Simulation summary

According to rVV10, a sheet of SnBiSbTe4 (space group C2/m) (1 layer) has a me* of 0.10 m0.

According to PBEsol, zinc-blende SnGe (-1.6% biaxial strain parallel to (001)) has a compression modulus of 58 GPa.

At the WC level, TiCoCu2 (space group P4mm, No. 99) (remark: doubtful) shows a D(E) averaged from about 0.2 eV below to about 0.2 eV above EF of 0.561 states/eV per atom.

According to r2SCAN with the coupling to phonons, PdGaGe (space group F-43m) has a γ (r2SCAN) of 3.63 mJ/(mol K²).

At the r²SCAN level, Ag3RhNb2S6 (space group R-3m) shows a magnetic moment per atom of 0.00 μB/atom.

At the PBE+D4 level, a sheet of Bi2Te2Se (space group R-3m) (2 layers) shows a cleavage energy Ecl of 0.42 J/m2.

At the PBE level, RbLi4F5 (space group Amm2, No. 38) shows a magnetic moment per atom of 0.00 μB/atom.

At the r²SCAN level, tetragonal TlInTe2 (space group I4/mcm) (temperature: 300, carriers: electrons, doping: 19) shows a second-best-axis μn at 300 K computed with AMSET of 78 cm2/V·s, an electron conductivity σn at 300 K (10¹⁹ electrons/cm³, AMSET) of 546 S/cm and an electron deformation potential of 1.2 eV.

At the PBEsol level, Bi4NO4Br (space group C2/m) (-1.5% uniaxial strain along [010]) shows an energy relative to the unstrained structure of 1.652 meV per atom and a stress along the uniaxial loading direction (positive for tension) of -1.858 GPa.

At the r²SCAN level, Np2SnGe2 (space group P4/mbm, No. 127) shows a ρ of 10.33 g/cc, an E_compound − E_competing phases of 14 meV per atom, an atomization energy per atom of 4.49 eV/atom and a DOS at the Fermi level of 0.48 per eV per atom.

At the r²SCAN level, SrSi(PO4)2 (space group C2/m, No. 12) shows a magnetic moment per atom of 0.00 μB/atom.

According to r²SCAN, MgRh6B4 (space group P-6m2, No. 187) has a ρ of 9.26 g/cc, an E_compound − E_competing phases of 177 meV per atom, an atomization energy per atom of 5.66 eV/atom and a DOS at the Fermi level of 0.60 per eV per atom.

According to PBEsol, rock-salt magnesia (applied [001]–[110] shear of +3.38%) has a theoretical E_gap of 4.50 eV. Experiment gives unstrained MgO (Fm-3m) a band gap of 7.7 eV (direct, optical).

According to r²SCAN, TlAgHfTe3 (space group Cmcm, No. 63) has an enthalpy of formation of -0.60 eV/atom.

At the r2SCAN+rVV10 level, rubidium tetraselenotungstate (Rb2WSe4) (space group Pnma, No. 62) shows a V/N of 33.0 Å^3/atom.

According to r²SCAN, LuPt2Si2 (space group C2/m, No. 12) has a shear modulus of elasticity of 68.7 GPa and an elastic modulus of 181 GPa.

At the r²SCAN level, NaAgY2S4 (space group P2/m) shows a static k value of 24.4.

According to r²SCAN, vanadium trioxide (V2O3) (space group Ibca, No. 73) has an enthalpy of formation of -2.63 eV/atom. In the lab, V2O3 (hexagonal, R-3c) shows a formation enthalpy of -1218.8 kJ/mol (298 K).

According to r²SCAN, LuAl2Si2 (space group P-3m1, No. 164) has a ρ of 4.93 g/cc, an E_compound − E_competing phases of 24 meV per atom, an atomization energy per atom of 4.52 eV/atom and a DOS at the Fermi level of 0.27 per eV per atom.

At the HSE06@PBE level, GaAlN2 (space group R-3m, No. 166) (ε_[0001] = -0.8%, uniaxial) shows a theoretical E_gap of 3.66 eV.

At the HSEsol level, Na2PdC2 (space group P-3m1, No. 164) shows a theoretical E_gap of 1.48 eV. As measured, it has a smallest direct gap of 2.09 eV (powder, diffuse reflectance).

At the r2SCAN+rVV10 level, Mn3Sb2 (space group P4_2/mcm, No. 132) shows a theoretical lowest direct bandgap of 0.77 eV.

At the anisotropic Eliashberg theory in PBEsol level, RhHg2 (space group P4/mmm, No. 123) shows an anisotropic Eliashberg Tc of 0.0 K.

At the r²SCAN level, TlBa2TeO6 (space group R-3) shows an enthalpy of formation of -1.98 eV/atom.